formula & method & unit cell volume \\
\hline
K2SO4 (Pnma, Z = 4, 100 K, diffraction) & experiment & 426.1 Å³, or 15.22 Å³ per atom \\
Re2O7 (P212121, Z = 8, diffraction) & experiment & 1036 Å³, or 14.38 Å³ per atom \\
B12As2 (rhombohedral, R-3m, hexagonal axes, Z = 3) & experiment & 392 Å³, or 9.33 Å³ per atom \\
NdRuSn3 (LaRuSn3 type, Pm-3n, 40 atoms per cell) & experiment & 909 Å³, or 22.73 Å³ per atom \\
Bi2Te3 (trigonal, layered, R-3m, hexagonal axes, Z = 3) & experiment & 504.4 Å³, or 33.63 Å³ per atom \\
Cs3MnCl5 (I4/mcm, 36 atoms per cell, single crystal, 298 K, single-crystal X-ray diffraction) & experiment & 1253 Å³, or 34.80 Å³ per atom \\
BaCrO3 (4H, P63/mmc, 20 atoms per cell) & experiment & 259.6 Å³, or 12.98 Å³ per atom \\
Ag5Zn8 (γ-brass, I-43m, Z = 4) & experiment & 815 Å³, or 15.67 Å³ per atom \\
AgEuMo2O8 (alloy, I-4, 24 atoms per cell, powder XRD) & experiment & 319.6 Å³, or 13.32 Å³ per atom \\
ThRh2Ge2 (ThCu2Si2 type, I4/mmm, 10 atoms per cell) & experiment & 179.9 Å³, or 17.99 Å³ per atom \\
NaHoSe2 (NaFeO2 type, R-3m, hexagonal axes, 12 atoms per cell) & experiment & 304.3 Å³, or 25.36 Å³ per atom \\
Ba3AlS4Cl (Pnma, 36 atoms per cell, 296 K, diffraction) & experiment & 983 Å³, or 27.31 Å³ per atom \\
C12H7Cl3 (Cc, Z = 4, 173 K, diffraction) & experiment & 1066 Å³, or 12.11 Å³ per atom \\
Fe2O3 (R-3c, hexagonal axes, Z = 6, diffraction) & experiment & 302.7 Å³, or 10.09 Å³ per atom \\
V2MgO4 (cubic, Fd-3m, 56 atoms per cell) & experiment & 595 Å³, or 10.63 Å³ per atom \\
MoN (hexagonal, N superlattice, P63mc, 16 atoms per cell) & experiment & 159.2 Å³, or 9.95 Å³ per atom \\